HfRu2Ga in Immm; DFT (PBEsol); density of states within about 0.4 eV of the Fermi level: 0.867 states/eV per atom; highest zone-centre vibration of the computed cell: 213.6 cm⁻¹
C6H15N3O10P2 in P21; r2SCAN+rVV10; hole mass (along b): 4.9 m_e; hole mass (at 8° from c): 25 m_e
Ba6PtS5 in C2/m, positive charge carriers (holes); r2SCAN + spin-orbit coupling (remark: The holes are so heavy that they may hop rather than move in bands, which the calculation assumes); highest power factor over relaxation time (300 K): 8.6 ×10¹⁰ W/(m K² s); highest power factor over relaxation time (600 K): 6.9 ×10¹⁰ W/(m K² s); highest power factor over relaxation time (900 K): 6.6 ×10¹⁰ W/(m K² s)
Al3PAs2 in I-4m2, at a pressure of 2 GPa; PET-OMat-S (machine-learned potential); mean lattice thermal conductivity at 300 K: 46.62 W/(m K); lattice thermal conductivity across the c axis at 300 K: 50.62 W/(m K); lattice thermal conductivity along the c axis at 300 K: 38.63 W/(m K); mean lattice thermal conductivity at 300 K with a single isotope of each element: 46.62 W/(m K)
ZnSnAsP in R3m; r2SCAN + spin-orbit coupling; valence spin splitting: 0.00 meV; conduction spin splitting: 19 meV; conduction spin splitting coefficient α: 1.2 eV Å
Mg4NiGa in I422; DFT (r2SCAN) (remark: without LO-TO splitting); highest zone-center phonon frequency: 295 cm⁻¹
Ti2In3 in P4/m; DFT (r2SCAN); bulk modulus: 88 GPa
Fe7Si in I4/mmm; HISS; computed band gap: 0.0 eV
perovskite barium stannate; DFT (r2SCAN); lattice constant a: 4.131 Å; density: 7.160 g/cm³; mean distance to the nearest neighbour: 2.237 Å; mean distance from Sn to its 6 nearest neighbours: 2.066 Å [expt.: a = 4.118 Å (powder X-ray diffraction), density = 7.24 g/cm³]
Rb3Pb2PaS6 in C2/m; r2SCAN+rVV10; computed band gap: 1.9 eV
ordered SnSe0.5S1.5 in P-1; r2SCAN+rVV10; shear modulus: 20.8 GPa; Young's modulus: 51.8 GPa; Poisson ratio: 0.24; density: 4.71 g/cm³; hydrostatic bulk modulus: 24.1 GPa; universal anisotropy index: 6.1
Rb2WOCl5 in I4mm; BLYP; density of states within about 0.2 eV of the Fermi level: 0.444 states/eV per atom
Ca2Pd2Au3 in C2/m, (001) surface, 19.2 Å thin film; DFT (r2SCAN); computed band gap: 0.0 eV
Ag2VO2(AsO4) in P-1; r2SCAN + spin-orbit coupling (remark: The undoped crystal's own electrons and holes change the coefficient by 10 μV/K or more up to 10¹⁸ per cm³ at 900 K, and the second set's often at heavier doping and lower temperature too. Those values hang on the gap, and on giving electrons and holes the same relaxation time. r2SCAN usually makes a gap too narrow. HSE06 gives these bands a gap of 2.88 eV; The holes are so heavy that they may hop rather than move in bands, which the calculation assumes); undoped conductivity over relaxation time (best conducting, 900 K): 0.0011 ×10¹⁸ per Ω m s; undoped conductivity over relaxation time (second, 900 K): 0.00023 ×10¹⁸ per Ω m s; undoped conductivity over relaxation time (third, 900 K): 0.00018 ×10¹⁸ per Ω m s
Mo8P5 in Pm, (100) surface, P termination above 2 Mo; DFT (r2SCAN); work function: 5.0 eV
YZr5N6 in C2/m; DFT (r2SCAN); mean Bader charge (Y): 1.81 e; mean Bader charge (Zr): 2.01 e; mean Bader charge (N): -1.97 e
Mg2PbGeP2As2 in C2; DFT (PBEsol); longitudinal speed of sound in a polycrystal: 4.398 km/s; transverse speed of sound in a polycrystal: 2.286 km/s; elastic Debye temperature: 259.4 K
amorphous Sn65In24Zn11 oxide; r2SCAN+rVV10 (remark: a learned potential made the glass); density: 6.58 g/cm³
BiIrSe in P213, Cl on Se's site, in the growth that favours it most; r2SCAN with HSE06 band edges (remark: further charges may be stable); formation energy with Fermi level at valence band top (charge +1): 0.68 eV; formation energy with Fermi level at valence band top (charge 0): 1.84 eV
SrPd2InSi in P4/nmm; DFT (r2SCAN) (remark: metallic, and in good metals electrons carry most of the heat); bulk over shear modulus: 3.16; longitudinal sound speed: 4.25 km/s; transverse sound speed: 2.00 km/s; mean sound speed: 2.25 km/s; Debye temperature: 245 K; minimum lattice thermal conductivity: 0.61 W/(m K)
LiPbBrF2 in Cmcm; hybrid DFT (HSE06); computed band gap: 4.8 eV
ScHf2N in Cmmm; DFT (LDA); computed band gap: 0.0 eV
alpha-quartz silica in P3221, (Zr_Si + V_Si) complex; hybrid DFT (HSE06) (remark: Zr_Si–v_Si(-2) can rearrange into a lower defect; Zr_Si–v_Si(-2) may not be converged; Zr_Si–v_Si(-4) can rearrange into a lower defect; Zr_Si–v_Si(-4) has rearranged away from the named sites; Zr_Si–v_Si(-4) may not be converged; Zr_Si–v_Si can rearrange into a lower defect); transition level above valence band (-2/-4): 5.95 eV; transition level below conduction band (-2/-4): 1.83 eV
V6IrGa in Pm-3; DFT (r2SCAN); nearest neighbours (V–V): 2.35 Å; nearest neighbours (V–Ir): 2.65 Å; nearest neighbours (V–Ga): 2.66 Å